{"compound": "PtSn3S8", "space_group": "R-3m", "method": "HSE06", "calculated smallest direct gap [eV]": 1.993}
{"compound": "Sr6S5Se", "space_group": "No. 12", "method": "r2SCAN", "calculated smallest direct gap [eV]": 3.272}
{"compound": "Pb4SnSe3Te2", "space_group": "No. 107", "system": "(001) biaxial strain, ε∥ = +2%, ε⊥ = 0", "method": "HSE06", "calculated smallest direct gap [eV]": 0.806, "energy relative to the unstrained cell [meV/atom]": 8.891, "mean in-plane stress, positive in tension [GPa]": 2.176}
{"compound": "KBa2O6Br", "space_group": "No. 148", "method": "PBEsol", "calculated smallest direct gap [eV]": 1.636}
{"compound": "ordered Cs0.5K0.5NaTe", "space_group": "No. 164", "method": "r2SCAN", "calculated smallest direct gap [eV]": 2.549}
{"compound": "B2AsSb", "space_group": "No. 160", "system": "under uniaxial strain of +1.5% in the [1-100] direction", "method": "HSE06", "calculated smallest direct gap [eV]": 1.920}
{"compound": "ordered CdS0.25Se0.5Te0.25", "space_group": "No. 121", "method": "HSE06", "calculated smallest direct gap [eV]": 1.526, "hole mass (harmonic mean over directions) [m_e]": 0.307}
{"compound": "ordered In0.5Ga0.5P(11-20)", "space_group": "No. 156", "system": "8.0 Å thin film", "experiment": "bulk In0.5Ga0.5P (alloy, F-43m): band gap 1.9 eV (298 K, direct, random alloy (disordered Ga/In))", "method": "r2SCAN+D4", "calculated smallest direct gap [eV]": 2.132}
{"compound": "CsK2ScP2O8", "space_group": "No. 164", "system": "under uniaxial strain of +1.2% in the [11-20] direction", "method": "PBEsol", "calculated smallest direct gap [eV]": 4.279}
{"compound": "SrMg2PAs", "space_group": "No. 156", "system": "fixed CaMg2PAs cell", "method": "HSE06", "calculated smallest direct gap [eV]": 2.930}
{"compound": "C8H8OSe2", "space_group": "No. 2", "method": "HSE06+D3", "calculated smallest direct gap [eV]": 2.690}
{"compound": "scandium tantalum oxide (ScTaO4)", "space_group": "No. 15", "system": "fixed YTaO4 cell", "method": "HSE06", "calculated smallest direct gap [eV]": 5.365}
{"compound": "SeO2", "space_group": "No. 26", "system": "biaxially strained by +2% in the (010) plane", "method": "rev-vdW-DF2", "remark": "doubtful: it relaxed to a cell whose proportions differ from the given one's by over 8%", "calculated smallest direct gap [eV]": 3.424}
{"compound": "Al2CO", "space_group": "I-42d", "system": "(110) surface, 7.8 Å film", "method": "LDA", "calculated smallest direct gap [eV]": 1.199}
{"compound": "barium vanadium oxide (Ba2V2O7)", "space_group": "No. 12", "system": "(110) surface, 18.5 Å thin film", "experiment": "bulk Ba2V2O7 (P-1): band gap 3.09 eV (powder, UV-visible absorption edge)", "method": "HSE06", "calculated smallest direct gap [eV]": 5.055}
{"compound": "PbAt2", "system": "isolated sheet", "method": "r2SCAN+rVV10", "calculated smallest direct gap [eV]": 2.794}
{"compound": "sodium copper selenide (NaCu3Se2)", "space_group": "No. 164", "method": "DD-r2SCANH", "calculated smallest direct gap [eV]": 2.167}
{"compound": "scandium magnesium aluminum oxide (ScMg3AlO6)", "space_group": "No. 160", "method": "GAM", "calculated smallest direct gap [eV]": 4.019}
{"compound": "calcium zinc oxide (Ca4ZnO5)", "space_group": "No. 79", "method": "mBJ", "calculated smallest direct gap [eV]": 5.434}
{"compound": "YScIn2N4", "space_group": "I-4m2", "system": "+4.5% biaxial strain in the (001) plane, other dimensions held", "method": "LDA", "calculated smallest direct gap [eV]": 0.984}
{"compound": "LaBaO2Br", "space_group": "No. 107", "method": "HSE06", "calculated smallest direct gap [eV]": 4.732}
{"compound": "ordered Rb0.5K0.5ClF6", "space_group": "No. 148", "system": "biaxially strained by -2% in the (11-20) plane", "method": "HSE06", "calculated smallest direct gap [eV]": 4.619}
{"compound": "ordered Sn0.5Ge0.5Se0.5Te0.5", "space_group": "No. 160", "method": "r2SCAN", "calculated smallest direct gap [eV]": 0.568}
{"compound": "TeSe3O", "space_group": "No. 1", "system": "biaxially strained by +3% in the (001) plane", "method": "r2SCAN", "calculated smallest direct gap [eV]": 1.474}